First-principles data

C3H7N2NaO5 (P2_12_12_1); r2SCAN+rVV10 shifted to the HSE06 gap; refractive index at 589 nm (along a): 1.63; refractive index at 589 nm (along b): 1.60; refractive index at 589 nm (along c): 1.55
MgSb2Se4 (Cmc21); r2SCAN+rVV10 shifted to the HSE06 gap; computed onset above band gap: 0.13 eV; onset of direct absorption at 10 per μm: 2.24 eV; direct absorption at 589 nm: 5.1 per μm; efficiency of an ideal solar cell 0.5 μm thick by direct absorption: 24.5 %
Nb3Al2 (P4/mbm); DFT-r2SCAN; net magnetic moment: 0.00 μB/atom
LaSe (100)/TiPtSn (100) interface; r2SCAN+rVV10; shortest distance across: 2.84 Å; interface dipole: -2.10 eV
LaAgIn2 (Cmcm); DFT-r2SCAN; mean Bader charge (La): 1.39 e; mean Bader charge (Ag): -0.74 e; mean Bader charge (In): -0.33 e
BaMgTe2O7 (Ama2), Te vacancy, site 4b at 0.25 0.43 0.26, in the growth that favours it most; r2SCAN with HSE06 band edges (remark: further charges may be stable); formation energy with Fermi level at valence band top (charge +3): 2.16 eV; formation energy with Fermi level at valence band top (charge +2): 2.66 eV; formation energy with Fermi level at valence band top (charge +1): 3.25 eV; formation energy with Fermi level at valence band top (charge 0): 4.91 eV
GeMo2N4 (Cm); DFT-r2SCAN; formation energy: -0.41 eV/atom
MnInF3 (P-1); r2SCAN+U+rVV10; gap slope with pressure: -171 meV/GPa; computed gap slope with log volume: 5.21 eV; log moment slope with log volume: 0.01; hydrostatic bulk modulus: 30.4 GPa
SiC (110) (F-43m)/Ga2Te5 (100) interface; r2SCAN+rVV10; work of separation: 1.03 J/m²; shortest distance across: 2.04 Å; interface dipole: 0.03 eV
CaLaZnAl (F-43m); DFT-r2SCAN; interband ε2 (3 eV): 5.8; interband ε2 (5 eV): 4.1
GaAs, Ge migration by the interstitial mechanism, zinc-blende, charge +2; DFT-r2SCAN; migration barrier (in all three dimensions): 1.35 eV
La2ScZrPt2 (Ibam); DFT-r2SCAN; reflectance (450 nm): 47 %; reflectance (550 nm): 55 %; reflectance (633 nm): 55 %; reflectance (650 nm): 55 %
TaPdGa (I4mm); DFT-r2SCAN; formation energy: -0.41 eV/atom
Hf (10-10)/Ba2HfS4 (001) interface; r2SCAN+rVV10 (remark: this method failed a lab check: work of separation); work of separation: 1.72 J/m²
InVF6 (R-3); DFT-HSE06; computed least direct gap: 3.77 eV
Dy2Ge6O2Se7 (P-3m1); r2SCAN+rVV10 (remark: 4f moments left out); net magnetic moment: 0.00 μB/atom
RbTlHgTe2 (P2/c); r2SCAN+rVV10; field gradient Vzz (Rb): 2.48 ×10²¹ V/m²; field gradient's asymmetry (Rb): 0.28; quadrupole coupling size (Rb): 8.01 MHz; highest NQR line (Rb): 4.06 MHz; field gradient Vzz (Tl): 23.5 ×10²¹ V/m²; field gradient's asymmetry (Tl): 0.27
Na2TiO2F (C2/m); r2SCAN+U; electrons per atom (filled shells, Ti 3d): 2.2; band centre from the valence band top (filled shells, Ti 3d): -3.27 eV; electrons per atom (filled shells, O 2p): 5.1; band centre from the valence band top (filled shells, O 2p): -4.68 eV; electrons per atom (filled shells, F 2p): 5.8; band centre from the valence band top (filled shells, F 2p): -6.01 eV
Eu3Rh (Pnma); DFT-r2SCAN; mean Bader charge (Eu): 0.72 e; mean Bader charge (Rh): -2.16 e
famatinite (Cu3SbS4); r2SCAN+rVV10; volume: 19.1 Å³/atom; vs lab value: volume = 19.49 Å³/atom (diffraction)
Cr2ZrS4 (C2/m), T/K = 300; DFT-r2SCAN; frequency below which heat is carried (50%): 65 cm-1; frequency below which heat is carried (90%): 149 cm-1
ordered Rb0.5K1.5AuBi (Pm); r2SCAN+rVV10; formation energy: -0.49 eV/atom
Im-3m Fe(111) on Cmcm ScSi(010); r2SCAN+rVV10; work of separation: 3.13 J/m²; shortest distance across: 2.36 Å; contact potential: 1.22 eV
SrY5In6 (Immm); DFT-r2SCAN; mean Bader charge (Sr): 1.22 e; mean Bader charge (Y): 1.43 e; mean Bader charge (In): -1.39 e
CaLaIn2 (P4/mmm); DFT-r2SCAN; nearest neighbours (Ca–In): 3.39 Å; nearest neighbours (La–In): 3.39 Å
SrAgP (P6_3/mmc); TM; volume: 22.7 Å³/atom; vs lab value: volume = 23.09 Å³/atom (diffraction)
Sc4Pt2Zn5 (P2/m); DFT-r2SCAN; bulk modulus: 84 GPa
ScPt2Si2 (C2/m); DFT-r2SCAN; field gradient Vzz (Sc): -3.67 ×10²¹ V/m²; field gradient's asymmetry (Sc): 0.68; quadrupole coupling size (Sc): 19.5 MHz; highest NQR line (Sc): 3.98 MHz; field gradient Vzz (Si): -1.59 ×10²¹ V/m²; field gradient's asymmetry (Si): 0.81
LiGaSnSe4 (I-4); MGGAC; computed smallest direct gap: 2.680 eV
IrPtGe2 (Pmc2_1); DFT-r2SCAN; formation energy: -0.46 eV/atom
TaRu (101)/CdZnTe2 (112) [zincblende (110)] interface; r2SCAN+rVV10 (remark: this method failed a lab check: work of separation); work of separation: 1.70 J/m²
RbCdPdF6 (Imma); DFT-r2SCAN; field gradient Vzz (Rb): -2.32 ×10²¹ V/m²; field gradient's asymmetry (Rb): 0.64; quadrupole coupling size (Rb): 7.48 MHz; highest NQR line (Rb): 3.99 MHz; field gradient Vzz (Cd): -12.7 ×10²¹ V/m²; field gradient's asymmetry (Cd): 0.08